crystal, symmetry, system, experiment, theory, calculated band gap [eV]
trigonal CdAs₂O₆, No. 162, -, -, MS2, 2.48
orthorhombic BaSnOS, No. 57, -, -, HSE06, 3.40
triclinic C₂₆H₂₆Cd₂N₄O₁₀, No. 2, -, -, HSE06, 4.35
orthorhombic GdYO₃, No. 62, -, -, HSE06, 5.71
orthorhombic Ta₅V, No. 65, ε_biax = +0.75% in the (010) plane, -, MS-PBEl, 0.00
monoclinic ZrO₂, No. 12, -, ZrO2 (phase not stated): band gap 5.7 eV (approximate), HSE06, 6.08
cubic AgSc₅Se₈, No. 216, -, -, HSE06, 2.08
tetragonal NiO, No. 87, using the SnO cell parameters, "unstrained NiO (rocksalt, Fm-3m): band gap 3.8 eV (reflectance)", PBEsol+DMFT, 2.02
rhombohedral ordered CdTe₀.₂₅Se₀.₇₅, No. 160, -, -, HSE06, 0.91
tetragonal Pd₆ZnBi, No. 123, -, -, r²SCAN, 0.00
orthorhombic Pd₄AlSn, No. 62, -, -, r²SCAN, 0.00
orthorhombic NbW₂C₂N, No. 38, -, -, HISS, 0.00